Calculated properties

Calculations on NiCu3Al4 [P4/mmm, #123] with DFT-r2SCAN yield a Ni 3d contribution to N(EF) in states per eV per Ni atom of 0.26, a Cu 3d contribution to N(EF) in states per eV per Cu atom of 0.046 and an Al 3p contribution to N(EF) in states per eV per Al atom of 0.16.
With DFT-r2SCAN, we obtain for BaFe2AsP [I4mm, #107] an elastic constant C11 of 127 GPa, an elastic constant C12 of 24.0 GPa, an elastic constant C13 of 41.6 GPa, an elastic constant C33 of 93.4 GPa, an elastic constant C44 of 39.9 GPa and an elastic constant C66 of 48.0 GPa.
Calculations on Pt5Tl [Cmmm] with PET-OMat-S (machine-learned potential) yield a lowest Γ-point phonon frequency excluding acoustic modes (imaginary reported as negative) of 64.39 cm^-1.
In the lab, ZnCN2 (I-42d) shows a volume of 13.16 Å³/atom (293 K, diffraction). With PET-OMAD-S (machine-learned potential), we obtain for ZnCN2 [R-3m, #166] a volume of 10.5 Å³ per atom.
With r2SCAN+rVV10, we obtain for K2SnTe2S [C2/m, #12] a volume of 37.5 Å³ per atom.
With DFT-r2SCAN, we obtain for MgPdCuZn [F-43m, #216] a CIE 1976 lightness of 91, a colour parameter a* of 0.00, a colour coordinate b* of 38 and a CIELAB chroma of 38.
With DFT-PBEsol, we obtain for TaMo4VC3 [P3m1, #156] an elastic tensor component C33 of 481.9 GPa, an elastic tensor component C44 of 132.7 GPa, a Poisson's ratio from the Hill-averaged bulk and shear moduli of 0.262, a polycrystalline longitudinal sound velocity of 6.989 km s⁻¹, a transverse acoustic velocity vT in polycrystalline form of 3.969 km s⁻¹ and a Debye temperature from elastic wave velocities of 570.5 K.
With DFT-r2SCAN, we obtain for ScZr2Ru [Imm2, #44] an absorption cross section per unit volume of a small sphere in water from 400 to 700 nm of 13 μm²/μm³ and an absorption cross section per unit volume of a small sphere in water from 700 to 1350 nm of 4.7 μm²/μm³.
Calculations on LaAgOS [P4bm, #100] with DFT-r2SCAN yield a bulk elastic modulus of 76 GPa.
Calculations on K2VBr6 [Fm-3m, #225] with PBEsol+DMFT yield a largest lasting magnetic moment of any d shell in the paramagnetic regime of 1.118 μB and a largest unscreened (instantaneous) d-shell local moment of 1.752 μB.
Calculations on chalcopyrite MgSnSb2 (110) (6.9-Å-thick slab) with HISS yield a calculated minimum direct band gap of 0.873 eV.
With r2SCAN+SOC, we obtain for BaLaAuTe2S [Cmcm, #63] (remark: The undoped crystal's own electrons and holes change the coefficient by 10 μV/K or more up to 10¹⁸ per cm³ at 900 K, and the second set's often at heavier doping and lower temperature too. Those values hang on the gap, and on giving electrons and holes the same relaxation time. r2SCAN usually makes a gap too narrow) a σ/τ (undoped, 600 K) of 0.00017 ×10¹⁸ per Ω m s and a σ/τ (undoped, 900 K) of 0.0097 ×10¹⁸ per Ω m s.
With DFT-r2SCAN, we obtain for CaCu5-type GdFe5 [P6/mmm] a Gd 5d contribution to N(EF) in states per eV per Gd atom of 0.38, a Gd 4f contribution to N(EF) in states per eV per Gd atom of 0.012 and a Fe 3d contribution to N(EF) in states per eV per Fe atom of 0.63.
With r2SCAN+rVV10, we obtain for CsKTcI6 [P312] an E_f of -0.82 eV per atom.
With DFT-r2SCAN, we obtain for Li2PdSb [F-43m] (remark: metallic, and in good metals electrons carry most of the heat) a carrier thermal conductivity at room temperature according to the Wiedemann–Franz law of 51 W m-1 K-1, a K/G of 2.31, a longitudinal elastic wave velocity (vl) of 4.28 km s⁻¹, a shear-wave speed cs of 2.24 km s⁻¹, an average sound velocity of 2.51 km s⁻¹, a Debye temp. of 297 K and an amorphous limit of the lattice thermal conductivity of 0.77 W m-1 K-1.
Calculations on Rb2CoF5 [Pmmm] with r2SCAN+U yield an energy above the convex hull of 0.0 meV per atom and a volumetric mass density of 3.61 g/cm3.
With r2SCAN+SOC, we obtain for Cu2Al2Se3S [C2, #5] a σ/τ in the direction of maximum conductivity at zero doping and T = 900 K of 0.00021 ×10¹⁸ per Ω m s, an intrinsic conductivity per relaxation time σ/τ at 900 K along the second most conductive axis of 0.00020 ×10¹⁸ per Ω m s and an intrinsic conductivity per relaxation time σ/τ at 900 K along the least conductive axis of 0.00020 ×10¹⁸ per Ω m s.
With DFT-PBEsol, we obtain for Cd3Mg2SeTe4 [I-4m2, #119] (under 2 GPa) a lowest Γ-point phonon frequency excluding acoustic modes (imaginary reported as negative) of 26.61 cm^-1.
Calculations on LaNpN3 [Imma, #74] with DFT-r2SCAN yield a volume of 14.8 Å³ per atom.
With DFT-r2SCAN, we obtain for Rh-vacancy-assisted migration of Rh-site Al in Rh [Fm-3m, #225] (fcc) a migration barrier in all three dimensions of 1.62 eV, a highest TS energy among impurity hops of 0.76 eV, an Ea for diffusion of 3.46 eV, a vacancy formation energy (VFE) of 1.81 eV and an E_bind of the vacancy-impurity complex (attractive if > 0) of -0.03 eV.
Calculations on YZr2Cu [P4mm, #99] with DFT-r2SCAN yield an Y 4d contribution to N(EF) in states per eV per Y atom of 1.32, a Zr 4d contribution to N(EF) in states per eV per Zr atom of 0.90 and a Cu 3d contribution to N(EF) in states per eV per Cu atom of 0.091.
Calculations on BaTeSe2 [P4mm, #99] with LAK yield an E_f of -1.13 eV per atom.
With AMSET without the carriers' screening of phonons (r2SCAN's bands fitted to HSE06's, with spin-orbit coupling), we obtain for Pb2Bi2O2S3 [C2/m, #12] a ratio of POP to total scattering rate for electrons in the pristine crystal at T = 900 K of 93 %, a best-to-worst-axis S²σ ratio at 900 K from AMSET, at the electron concentration that maximizes the best-axis S²σ of 5.0, a (S²σ)_max along the best-performing axis (n-type, T = 900 K, AMSET) of 20.8 μW/(cm K²), an electrical conductivity σ calculated with AMSET for 10¹⁹ cm⁻³ electron doping at 900 K of 18 S/cm and an AMSET-calculated mobility at 900 K for an electron concentration of 10¹⁹ cm⁻³ of 11 cm²/Vs.
With r2SCAN+rVV10, we obtain for orthorhombic Ca2SnO4(010) with a trigonal GeO2(10-10) overlayer a shortest distance across the interface of 1.77 Å.
With DFT-r2SCAN, we obtain for CoGaSn2Te [P4/mmm] a CIE 1976 lightness of 82, a colour parameter a* of -1, a colour coordinate b* of -4 and a CIELAB chroma of 4.
With DFT-HSE06, we obtain for Ag3ZrF7 [Cm, #8] a high-frequency dielectric constant of 2.71, a refraction index of 1.65, an optical birefringence of 0.026, a below-gap reflectance of 0.060 and an electronic part of the polarisability (αel) of 13.9 Å³ per formula unit.
Calculations on PtNiCu3 [Imm2, #44] with DFT (LDA) yield a mean density of states in a window of roughly ±0.2 eV centred on EF of 0.693 states/eV per atom.
With r2SCAN+rVV10, we obtain for InAl7As8 [F-43m] a lattice contribution to the thermal conductivity along a at room temperature (Boltzmann transport, r2SCAN functional) of 35.88 W m-1 K-1, a BTE-calculated b-direction phonon thermal conductivity κph at room temperature in r2SCAN of 35.88 W m-1 K-1, a κL,c(300 K) from DFT (r2SCAN) + phonon BTE of 35.88 W m-1 K-1, a phonon mean free path at 50% cumulative lattice thermal conductivity at room temperature (BTE, r2SCAN) of 209.8 nm, a direction-averaged phonon thermal conductivity of the isotopically pure crystal at room temperature from the Boltzmann transport equation with r2SCAN of 35.96 W m-1 K-1 and a Γ_4ph/Γ_total of heat-carrying phonons at room temperature (r2SCAN, BTE) of 12.8 %.
Calculations on the 193Ir Mössbauer spectrum of Nb14MoIr [P4/mmm] with DFT-r2SCAN yield a δIS (Ir, rel. to Ir metal) of 1.37 mm/s.
With DFT-r2SCAN, we obtain for Mg3ZnO4 [Pmmm] a NN Mg–O separation of 2.09 Å and a NN Zn–O separation of 2.11 Å.
With DFT-r2SCAN, we obtain for Nb2C [Pnma] a mean imaginary dielectric constant ε₂ due to interband transitions at wavelengths of 800 to 2500 nm of 40.
Calculations on Ba3Ta2N5F2 [I4/mmm, #139] with DFT-r2SCAN yield an average volume of barium atoms by Bader partitioning of 23.2 Å^3, an average volume of tantalum atoms by Bader partitioning of 10.6 Å^3, an average volume of nitrogen atoms by Bader partitioning of 14.1 Å^3 and an average volume of fluorine atoms by Bader partitioning of 16.5 Å^3.